Na2Cd2F4BrCl (#107) by r²SCAN+D4 (remark: without LO-TO splitting) -> highest zone-center phonon frequency 466 cm-1
Pd2PtCu2Au2 (C2/m) by r²SCAN -> interband ε2 (0.5 eV) 104, interband ε2 (0.75 eV) 57, interband ε2 (1 eV) 54, interband ε2 (1.25 eV) 42, interband ε2 (1.5 eV) 29, interband ε2 (2 eV) 18
W-Ru-Ir compound WRuIr2 (#40) by r²SCAN -> states at Fermi level with spin-orbit coupling 0.40 per eV per atom, cohesive energy with spin-orbit coupling 6.96 eV/atom
C26H22N2O10S2 (#2) by r²SCAN+rVV10 -> volume 9.5 Å³/atom
crystalline Ti3AlN4 on amorphous HfO2 by r²SCAN with HSE06 band edges (remark: a learned potential made the glass; doubtful) -> hole barrier 4.429 eV
ordered Au3Ga0.5Al1.5 (#11) by r²SCAN -> states at Fermi level with spin-orbit coupling 0.23 per eV per atom
trigonal Se (P3121) by r²SCAN+D3(BJ)+SOC -> calculated band gap 1.10 eV; vs observed: band gap = 1.77 eV (hexagonal)
ordered ZnIn0.5Ga2.5 (#71) by r²SCAN -> reflectance (450 nm) 86 %, reflectance (550 nm) 85 %, reflectance (633 nm) 85 %, reflectance (650 nm) 84 %
NaGaS2 (I4/mcm) by HISS -> bulk modulus 36 GPa
Mn-Co-Pb compound MnCo2Pb3 (#65), lattice parameters set to MnCo2Sn3 values by r²SCAN -> density of states within about 0.2 eV of the Fermi level 0.557 states/eV per atom, spin polarisation near the Fermi level -21.03 %, largest spin moment on one atom 3.579 μB
La-Ag-Sn compound LaAg8Sn3 (#156) by r²SCAN -> electrons per atom (filled shells, La 5d) 2.3, band centre from the Fermi level (filled shells, La 5d) -2.82 eV, electrons per atom (filled shells, La 4f) 0.2, band centre from the Fermi level (filled shells, La 4f) -2.15 eV, electrons per atom (filled shells, Ag 4d) 9.8, band centre from the Fermi level (filled shells, Ag 4d) -5.06 eV
C6H5FN2O2 (#14) by HSE06+D3 -> lattice constant a 5.630 Å, lattice constant b 15.50 Å, lattice constant c 7.188 Å, density 1.666 g/cm³, mean distance to the nearest neighbour 1.179 Å, β of the conventional cell 97.06 °; vs observed: a = 5.657, b = 15.482, c = 7.165 Å (single crystal, 120 K, single-crystal X-ray diffraction, on the paper's own axes)
palladium copper phosphide (Pd8CuP2) (#12) by r²SCAN -> reflectance (450 nm) 53 %, reflectance (550 nm) 55 %, reflectance (633 nm) 58 %, reflectance (650 nm) 58 %
ScAl5N6 (P3m1), -3% biaxial strain in the (0001) plane by r²SCAN -> volume 10.6 Å³/atom
Ag-Zn-Al compound Ag7Zn2Al2 (#44) by r²SCAN -> states at the Fermi level 0.25 per eV per atom
potassium samarium uranium sulfide (K3SmU2S6) (#12) by HSE (remark: 4f levels left out) -> calculated least direct gap 0.74 eV
Sb5AlN3P3 (#156), lattice parameters set to In5AlN3P3 values by r²SCAN -> lowest optical phonon at the zone centre (negative if imaginary) -54.98 cm⁻¹
Ta-Mo compound Ta8Mo (#139) by r²SCAN -> volume 17.7 Å³/atom
SrLa2P2N6 (#2) by HSE -> calculated band gap 2.86 eV
Si2GeSn (Cm) by DFT-LDA -> volume 24.0 Å³/atom
V-Mn-Co compound V6Mn5Co (#71) by r²SCAN+SOC -> orbital moments (spins along a, Co) 0.019 μB
Rb-Mg-Bi compound RbMgBi (#129) by r²SCAN+rVV10 -> distance to the next valence band 0.00 eV
Cd4MgZnSe5Te (Cm), -3% biaxial strain in the (001) plane by HSE -> lowest optical phonon at the zone centre (negative if imaginary) 33.15 cm⁻¹
monoclinic SrSiO3(100) with a hexagonal YCuO2(10-10) overlayer, fit 2 by r²SCAN+rVV10 -> work of separation 0.719 J/m², shortest distance across 2.37 Å, interface dipole 1.91 eV